First-principles data

When FeSn2 (iron distannide) [I4/mcm] is calculated with r²SCAN, the molar heat capacity at constant volume at 50 K is 28.2 J/(mol K), the molar heat capacity at constant volume at 100 K is 55.2 J/(mol K), the molar heat capacity at constant volume at 200 K is 69.0 J/(mol K), the molar heat capacity at constant volume at 298 K is 72.0 J/(mol K), the molar heat capacity at constant volume at 600 K is 74.1 J/(mol K) and the molar heat capacity at constant volume at 1000 K is 74.7 J/(mol K). When B2 iron monoaluminide (FeAl) (strained +3% in shear between [001] and [110]) is calculated with PBEsol+DMFT, the linear specific heat coefficient γ is 11.232 mJ/(mol K²). In the lab, Ru4Cu3LaO12 (Im-3) shows a Sommerfeld coefficient of 137.6 mJ/(mol K²) (at a low temperature, from the specific heat, on a polycrystal). We ran r²SCAN on Ru4Cu3LaO12 [Im-3] and found that its energy above the convex hull is 9 meV atom⁻¹, its atomisation energy per atom is 5.12 eV atom⁻¹, its DOS at the Fermi level is 0.36 per eV per atom, its band value of the electronic specific heat coefficient is 17.2 mJ/(mol K²) and its D_calc is 7.37 g/cm^3. We ran r²SCAN on Ga2Ag2Mg2Sr [R-3m] and found that its energy above the convex hull is 102 meV atom⁻¹, its atomisation energy per atom is 2.65 eV atom⁻¹, its DOS at the Fermi level is 0.60 per eV per atom, its band value of the electronic specific heat coefficient is 9.80 mJ/(mol K²) and its D_calc is 5.24 g/cm^3. We ran r2SCAN+rVV10 on YSb3 [Pmm2] and found that its energy above the convex hull is 99 meV atom⁻¹, its atomisation energy per atom is 3.79 eV atom⁻¹, its DOS at the Fermi level is 0.05 per eV per atom, its band value of the electronic specific heat coefficient is 0.48 mJ/(mol K²), its D_calc is 6.26 g/cm^3 and its formation energy with SOC is -0.603 eV atom⁻¹. We ran PBEsol+DMFT on V3C4 [Immm] and found that its linear specific heat coefficient γ is 11.991 mJ/(mol K²). We ran PBEsol+DMFT on VZrS4 [Cm] and found that its linear specific heat coefficient γ is 32.334 mJ/(mol K²). When Rh5AgSe8 [F-43m] is calculated with r²SCAN, the energy above the convex hull is 43 meV atom⁻¹, the atomisation energy per atom is 4.03 eV atom⁻¹, the DOS at the Fermi level is 0.42 per eV per atom, the band value of the electronic specific heat coefficient is 13.9 mJ/(mol K²) and the D_calc is 7.28 g/cm^3.